Simulation summary

Formula & Symmetry & Case & experimental value & Functional & Remark & Result \\
\hline
antiperovskite Pt$_{3}$SrP & - & - & - & r2SCAN & - & phonon energy ħω below which 50% of the resistivity ρ(77 K) arises 2.9 meV \\
iseite (Mo$_{3}$Mn$_{2}$O$_{8}$) & - & - & ordered moment = 4.3 μB (for Mn, 4.2 K, neutron powder diffraction) & HSE06 & - & largest local moment 4.20 μ_B; J$_{s}$ 0.00 T; min(E$_{non}$-FM) − E$_{FM}$ -22 meV per magnetic atom \\
rhombohedral Ga$_{2}$In$_{2}$S$_{3}$Se & R3m & (0001) in-plane biaxial strain of +2%, no out-of-plane cell relaxation & - & HSE06+D3(BJ) & - & theoretical energy band gap 1.37 eV \\
Al5Se8 & P-4 & - & - & r2SCAN+rVV10 & the magnetic order is undecided & largest local moment 0.12 μ_B; J$_{s}$ 0.04 T; magnitude of the spin polarization at the Fermi level 100 % \\
orthorhombic Pu$_{3}$AlS$_{6}$ & Cmc2$_{1}$ & - & - & r2SCAN & - & mean Bader charge on aluminum atoms 2.34 e; mean Bader charge on plutonium atoms 1.86 e; mean Bader charge on sulfur atoms -1.32 e \\
monoclinic IrLa$_{2}$CaO$_{6}$ & P2$_{1}$/c & - & - & r2SCAN & - & formation energy -2.80 eV per atom \\
CsAu(110) with an Ag(100) overlayer, lattice match 2 & - & - & - & r2SCAN+rVV10 & this method failed a lab check: work of separation & work of separation per unit area 1.04 J m⁻² \\
tetragonal TiNa$_{2}$GeO$_{5}$ & P4/nmm & - & - & HSE06 & - & theoretical energy band gap 5.33 eV \\
tetragonal Be$_{4}$CsP$_{3}$ & P4/mmm & at a pressure of 4 GPa & - & PBEsol & doubtful & static dielectric constant ε$_{0}$ 14.2 \\
orthorhombic TiFeTe$_{2}$ & Pmna & - & - & HSE06 & - & theoretical energy band gap 0.00 eV \\
MgO(100)/AgInTe$_{2}$(001) heterojunction & - & - & - & r2SCAN+rVV10 with HSE06 band edges & - & valence-band offset (film minus the substrate) -0.78 eV; conduction-band offset (film minus the substrate) 5.12 eV \\
triclinic OsCr$_{7}$Nd$_{8}$O$_{24}$ & P$\bar{1}$ & - & - & r2SCAN+U & - & volume per atom 11.7 Å3/atom \\